CsLuHf2O6 (space group P-1, No. 2) by r2SCAN+rVV10 => formation energy -3.52 eV/atom
YTeCl (space group P21/m, No. 11) by HSE06 hybrid DFT => calculated band gap 2.48 eV
Na2CrSe2 (space group Ibam, No. 72) by HSE06 hybrid DFT => calculated band gap 1.85 eV
PbGeSe2Te, free-standing 2D crystal, 2L, parallel, top-layer Se over bottom-layer Te by r2SCAN+SOC => near-Fermi-level density of states (DOS, window half-width ≈ 0.2 eV) 0.602 states/eV per atom
ZrScN2 (space group P4/mmm) by MS2 => near-Fermi-level density of states (DOS, window half-width ≈ 0.4 eV) 0.203 states/eV per atom
NiSePS2 (space group C2, No. 5), free-standing 2D crystal, 1 layer thick by PBE+D3(BJ) => cleavage energy 0.37 J/m^2
Fe3Sb (space group P63/mmc, No. 194) by r2SCAN meta-GGA => formation energy 0.07 eV/atom
WNb2 (space group P-3m1, No. 164), (0001) plane strained biaxially by +1%, remaining dimensions unchanged by DFT (PBEsol) => near-Fermi-level density of states (DOS, window half-width ≈ 0.2 eV) 0.918 states/eV per atom, strain energy 5.134 meV/atom, average in-plane normal stress (+ tensile, − compressive) 4.600 GPa
BaOs2O6 (space group I4122, No. 98) by r2SCAN meta-GGA => theoretical density 7.99 g/cm³, cohesive energy (E_coh) 5.55 eV/atom
ordered SnS1.5Se0.5 (space group P21/m, No. 11), free-standing 2D crystal, 1 layer thick by rev-vdW-DF2 => cleavage energy 0.27 J/m^2
infinite-layer CaCoO2 (space group P4/mmm, No. 123), uniaxially strained by +1.6% along [100] by BLYP+U (remark: doubtful: it includes the strain energy of another functional's geometry) => strain energy -2.165 meV/atom
Bi2MgGeTe5 (space group P3m1) by r2SCAN meta-GGA => average volume per atom 32.2 A^3/atom
CoNiGeSi (space group P21/m, No. 11) by DFT-LDA => near-Fermi-level density of states (DOS, window half-width ≈ 0.2 eV) 0.409 states/eV per atom
LiRhIrAs (space group P4/nmm) by the learned potential PET-MAD, at its own relaxed structure and not DFT's => equilibrium volume predicted by a machine-learned interatomic potential 12.72 A^3/atom, MLIP formation energy (MLIP-relaxed structures) -0.420 eV/atom, MLIP energy above competing phases (MLIP-relaxed structures) 108 meV/atom
Cs3ScBr6 (space group R-3) by rev-vdW-DF2 => net magnetic moment μ 0.00 μB per atom
BaZn2P2 (space group P-3m1, No. 164) by DD-r2SCANH with spin-orbit coupling => calculated band gap 1.26 eV
ordered Mg0.5Zn0.5O (space group P3m1, No. 156) by HSE06@PBE => calculated minimum direct band gap 3.588 eV [experimental value: Mg0.5Zn0.5O (alloy, P63mc): band gap 4.5 eV (film)]
Si: the Si(001) surface with 2 F and 2 O added, structure 0649e8 by PBEsol => net change in energy since the start -1.74 eV
ErS2 (space group Pnma) by r2SCAN meta-GGA (remark: 4f moments left out) => net magnetic moment μ 0.00 μB per atom
Na3ScCl6 (space group P21/c, No. 14) by HSE06 hybrid DFT => calculated smallest direct gap 5.65 eV
PtCuAl2 (space group P-6m2, No. 187) by DFT-LDA => lowest q = 0 optical phonon frequency ν_opt (minus sign if imaginary) 84.26 cm⁻¹
Ti2FeBe (space group Fm-3m, No. 225) by DFT (PBE) => maximum local magnetic moment 0.31 μ_B, magnetic polarization J 0.03 T, absolute value of the spin polarization at EF 4 %, energy by which FM order is favored over the best competing order 3.3 meV per magnetic atom
La3I5 (space group C2/m, No. 12) by r2SCAN+rVV10 => formation energy -1.51 eV/atom
PbZnF4 (space group I41/a, No. 88) by r2SCAN meta-GGA => formation energy -2.55 eV/atom